Calculated properties

Calculations on monoclinic TlH2F3 (C2/c, No. 15) with r2SCAN yield a minimum H–F interatomic distance of 1.01 Å and a minimum Tl–F interatomic distance of 2.73 Å.
Calculations on Cs2YNpSe4 (P2/m) with r2SCAN+rVV10 yield an electron effective mass of 0.51 m_0.
With r2SCAN+rVV10, we obtain for trigonal TaNb2Se2S4 (P3m1, No. 156) a Vzz at the Ta nucleus of -18.2 ×10²¹ V/m², a (Vxx − Vyy)/Vzz at the Ta site of 0.00, an unsigned quadrupole coupling constant (QCC) of Ta of 1396 MHz and a Ta NQR frequency ν_NQR (highest line) of 299 MHz.
With r2SCAN+rVV10, we obtain for monoclinic La6BiAs2S3 (C2/m, No. 12) a 5d orbital population per La atom (occupied states) of 2.0, a 4f orbital population per La atom (occupied states) of 0.2, an occupied La 4f band centre relative to EF of -2.24 eV, a 6s orbital population per Bi atom (occupied states) of 1.5, an occupied Bi 6s band centre relative to EF of -10.75 eV and a 6p orbital population per Bi atom (occupied states) of 3.6.
Calculations on triclinic BaCdAs2O7 (P-1, No. 2) with r2SCAN yield an ε∞ of 3.24, an ionic permittivity of 7.01, a RI of 1.80, a linear birefringence of 0.036, an electronic zero-frequency reflectivity R(0) of 0.082 and an αe of 16.4 Å³ per formula unit.
Calculations on tetragonal LaBi3 (I4/mmm, No. 139) with r2SCAN+rVV10 yield an imaginary dielectric function ε2 (interband only) at 0.5 eV of 70, an imaginary dielectric function ε2 (interband only) at 0.75 eV of 49, an imaginary dielectric function ε2 (interband only) at 1 eV of 50, an imaginary dielectric function ε2 (interband only) at 1.25 eV of 32, an imaginary dielectric function ε2 (interband only) at 1.5 eV of 22 and an imaginary dielectric function ε2 (interband only) at 2 eV of 15.
Calculations on orthorhombic In2Al2As3Sb (Pmm2, No. 25) with PET-OMat-S (machine-learned potential) yield a lowest optical phonon frequency at Γ (imaginary shown as negative) of 45.41 cm⁻¹, a lattice thermal conductivity at 300 K, averaged over x, y and z of 12.87 W/m-K and an isotropic average of the lattice thermal conductivity tensor at 300 K in the absence of isotopic disorder of 12.93 W/m-K.
Calculations on Zr5Ru6Sn (Immm) with r2SCAN yield a Zr 4d contribution to N(EF) in states per eV per Zr atom of 0.14, a Ru 4d contribution to N(EF) in states per eV per Ru atom of 0.092, a Sn 5s contribution to N(EF) in states per eV per Sn atom of 0.005 and a Sn 5p contribution to N(EF) in states per eV per Sn atom of 0.15.
With r2SCAN, we obtain for IrCu2Zn2 (C2/c) a calculated band gap of 0.00 eV.
With r2SCAN with spin–orbit coupling, we obtain for 2H-tin disulfide a thermopower S (undoped, T = 900 K) of -506 μV/K.
With PET-OMAD-S (machine-learned potential), we obtain for MgGa2Se4 (P-42m) (remark: without LO-TO splitting) a highest optical phonon frequency at Γ of 298 cm⁻¹.
With r2SCAN, we obtain for kesterite-type CZTS (remark: without LO-TO splitting) a highest optical phonon frequency at Γ of 344 cm⁻¹. Experimentally, Cu2ZnSnS4 (I-4) has a highest zone-centre phonon of 352 cm⁻¹ (single crystal, polarised Raman scattering).
With r2SCAN+U, we obtain for triclinic Fe21O23 (P1, No. 1) a bulk modulus B of 161 GPa.
With HSE06, we obtain for HgBe3S2Te2 (Cm) a D(E) averaged from about 0.4 eV below to about 0.4 eV above EF of 0.141 states/eV per atom.
Calculations on monoclinic Ga2Ge2O7 (C2/m, No. 12) with r2SCAN yield an E above hull of 82 meV per atom, a cohesion energy of 4.89 eV per atom and a ρ of 5.33 g/cc.
With linear response in r2SCAN, we obtain for orthorhombic MgPtGe (Pnma, No. 62) an electron-phonon coupling constant of 0.52.